First-principles data

| formula | symmetry | system | theory | remark | result | expt. |
|---|---|---|---|---|---|---|
| Pt9Sn2Ge | P4/mmm | - | DFT-r2SCAN | - | bulk modulus 224 GPa | - |
| Hf2Mn12P7 | P-6 | - | DFT-r2SCAN | metallic, and in good metals electrons carry most of the heat | bulk over shear modulus 1.15; longitudinal sound speed 5.42 km/s; transverse sound speed 3.43 km/s; mean sound speed 3.78 km/s; Debye temperature 480 K; minimum lattice thermal conductivity 1.2 W/(m K) | - |
| Sc3Pd12In | P4/mmm | - | DFT-r2SCAN | - | interband ε2 (0.5 eV) 65; interband ε2 (0.75 eV) 22; interband ε2 (1 eV) 14; interband ε2 (1.25 eV) 13; interband ε2 (1.5 eV) 17; interband ε2 (2 eV) 26 | - |
| C21H44LiN3Si2 | P1 | - | r2SCAN+rVV10 | - | volume 8.4 Å³/atom | - |
| Ti8Al4CN3 | P-3m1 | - | DFT-r2SCAN | - | formation energy -1.16 eV/atom | - |
| Na3BO3 | P63/m | - | DFT-r2SCAN | - | volume 12.1 Å³/atom | Na3BO3 (P21/c): volume 12.18 Å³/atom (diffraction) |
| wolframite-type ScTaO4 | P2/c | O_i | DFT-HSE06 | - | emission width at 300 K (electron capture at charge +1) 0.85 eV | - |
| ordered Ga0.875Al0.125P(100) surface | F-43m | top layer half a layer of Ga, then 4 P | DFT-r2SCAN | - | surface energy 1.25 J/m2 | - |
| (XeF2)(N2O4) | P-1 | - | r2SCAN+rVV10 | - | nearest neighbours (N–O) 1.19 Å; nearest neighbours (Xe–F) 2.01 Å | - |
| NdCo4B4 | P42/n | - | DFT-r2SCAN | With all its spins parallel, the crystal lies 2.9 meV per spin above this order in r2SCAN, which is far less than in the model. So its spins don't follow the model, and none of these values can be relied on | Curie Weiss temperature without 4f moments -20 K | - |
| SrIn2GeSi | P3m1 | - | DFT-r2SCAN | - | nearest neighbours (In–Si) 2.69 Å; nearest neighbours (In–Ge) 2.72 Å; nearest neighbours (Sr–Ge) 3.22 Å | - |
| MnIn2Se2S2 | C2 | at 300 K | r2SCAN+rVV10 | - | lattice thermal conductivity within one 100 nm grain (a) 2.5 W/(m K); lattice thermal conductivity within one 100 nm grain (b) 2.9 W/(m K); lattice thermal conductivity within one 100 nm grain (c) 2.4 W/(m K) | - |
| Pb6B10O21 | P-1 | O_i | r2SCAN with HSE06 band edges | further charges may be stable | zero phonon line (electron capture at charge -1) 2.53 eV; relaxation energy (electron capture at charge -1) 0.78 eV; emission peak if radiative (electron capture at charge -1) 1.74 eV; emission width at 300 K (electron capture at charge -1) 0.59 eV | - |
| alpha-As2Te3 | C2/m | at 300 K | r2SCAN+rVV10 | - | median speed (heat carriers along the worst direction) 1.0 km/s; median lifetime (heat carriers along the worst direction) 23 ps | - |
| MgZn5Se6 | P-62m | - | GLLB-SC | - | computed band gap 0.70 eV | - |
| CoNi9Pt2 | P4/mmm | - | r2SCAN with spin–orbit coupling | - | orbital moments (spins along c, Co) 0.065 μB; orbital moments (spins along [110], Co) 0.072 μB | - |